DFT results

[r2SCAN meta-GGA] PdAu2Zn4 (space group Cmmm, no. 65): bulk modulus = 121 GPa
[r2SCAN meta-GGA] LaVO4 (space group I41/a): bulk modulus = 135 GPa; vs lab value: LaVO4 (P21/c): bulk modulus = 106 GPa (equation of state)
[r2SCAN meta-GGA] LuIn (space group P4/mmm): bulk modulus = 67 GPa
[r2SCAN meta-GGA] Y5Al4 (space group C2/m): bulk modulus = 60 GPa
[r2SCAN meta-GGA] Sr5Mn2N6 (space group C2/c, no. 15): bulk modulus = 80 GPa
[r2SCAN meta-GGA] Cs2CaH4 (space group I4/mmm): bulk modulus = 16 GPa
[r2SCAN meta-GGA] LaAsS3 (space group Pna21, no. 33): bulk modulus = 47 GPa
[r2SCAN meta-GGA] Sr3Ag2Zn4 (space group C2/m): bulk modulus = 40 GPa
[r2SCAN meta-GGA] Mg2HfPd3 (space group P4/mmm, no. 123): bulk modulus = 109 GPa
[r2SCAN meta-GGA] Nb6RuIr (space group Pm-3): bulk modulus = 229 GPa
[MACE-MPA-0 (machine-learned potential)] Li5BiO5 (space group C2/m, no. 12): bulk modulus = 81 GPa
[r2SCAN meta-GGA] K2TcF6 (space group P-3m1): bulk modulus = 33 GPa
[r2SCAN meta-GGA] Ru2TaWO8 (space group Imm2, no. 44): bulk modulus = 254 GPa
[r2SCAN+U] NaMnCl3 (space group R-3): bulk modulus = 31 GPa
[r2SCAN meta-GGA] YRu2Zn3 (space group P6/mmm, no. 191): bulk modulus = 137 GPa
[r2SCAN+rVV10] GaBi (space group P21/m): bulk modulus = 51 GPa
[r2SCAN meta-GGA] ScMgNiIr (space group F-43m, no. 216): bulk modulus = 133 GPa
[r2SCAN meta-GGA] Y4PdIn3 (space group P4/mmm, no. 123): bulk modulus = 68 GPa
[r2SCAN meta-GGA] LaNiRhSnAs (space group P4/nmm, no. 129): bulk modulus = 115 GPa
[r2SCAN meta-GGA] Rh5Sn7 (space group I4mm, no. 107): bulk modulus = 132 GPa
[r2SCAN meta-GGA] Y10Al3Sb3 (space group P-62m, no. 189): bulk modulus = 64 GPa
[SevenNet-l3i5 (machine-learned potential)] Nb2Ti3Mn (space group R-3m, no. 166) (remark: doubtful: it relaxed to a cell whose proportions differ from the given one's by over 8%): bulk modulus = 142 GPa
[r2SCAN meta-GGA] K3LaSb2O6 (space group P-3m1, no. 164): bulk modulus = 40 GPa
[r2SCAN+U] Ca4Fe14O25 (space group P321, no. 150): bulk modulus = 161 GPa